Experiment gives KC6O2N5H8 (C2/c, Z = 4, 298 K, diffraction) a cell volume of 991 Å³.
Experiments find that LiFePO4 (olivine, Pnma, 28 atoms per cell, powder, 300 K, Pbnm setting, X-ray diffraction) has a cell volume of 291 Å³.